Compound & Symmetry & System & Theory & Remark & Result & experimental value \\
\hline
Ba2Cu(AsO4)2 & C2/m & - & r²SCAN & - & minimum As–O interatomic distance 1.66 Å; minimum Cu–O interatomic distance 1.94 Å; minimum Ba–O interatomic distance 2.61 Å & - \\
Li2TiF6 & P42/mnm & - & HSE06 & - & calculated band gap 6.79 eV & - \\
Sr2Au6ZnGe & C2/m & - & r²SCAN & - & Re(ε) at 633 nm -10; imaginary relative permittivity (2nk) at 633 nm 14 & - \\
4H-ZnS & P63mc & +2.4% uniaxial strain along [11-20] & Stillinger-Weber (force field) & - & volume 19.9 Å3/atom & unstrained ZnS (4-layer polytype, P63mc): volume 19.81 Å³/atom (diffraction) \\
Ag2Zn2Al3 & P21/c & - & r²SCAN & - & Ag 4d projected DOS at the Fermi level (states/eV per Ag atom) 0.051; Zn 3d projected DOS at the Fermi level (states/eV per Zn atom) 0.009; Al 3p projected DOS at the Fermi level (states/eV per Al atom) 0.29 & - \\
NaBaP & P-62m & - & r2SCAN+rVV10 & without LO-TO splitting & maximum zone-center phonon frequency (no LO-TO splitting) 215 cm^-1 & - \\
ScHf5Fe4 & P4/mmm & - & r²SCAN & - & D(EF) with spin-orbit interaction 0.37 per eV per atom; cohesive energy with SOC 5.33 eV atom⁻¹ & - \\
Hf3NbB4 & Amm2 & - & r²SCAN & - & volume 12.5 Å3/atom & - \\
Cu2ZnPbSe4 & I-4 & - & PBEsol & - & volume 23.4 Å3/atom & - \\
ThRu2GeSi & I4mm & - & r²SCAN & - & L* (CIELAB colour) 72; color coordinate a* 1; CIELAB b* (+ yellow, − blue) 2; metric chroma C*ab 2 & - \\
Fe5Co24 & I-43m & - & r²SCAN & - & volume 11.0 Å3/atom & - \\
La2PdPt3Sn2 & P3m1 & - & r²SCAN & - & La 5d projected DOS at the Fermi level (states/eV per La atom) 0.55; La 4f projected DOS at the Fermi level (states/eV per La atom) 0.076; Pd 4d projected DOS at the Fermi level (states/eV per Pd atom) 0.22; Pt 5d projected DOS at the Fermi level (states/eV per Pt atom) 0.22; Sn 5s projected DOS at the Fermi level (states/eV per Sn atom) 0.035; Sn 5p projected DOS at the Fermi level (states/eV per Sn atom) 0.70 & - \\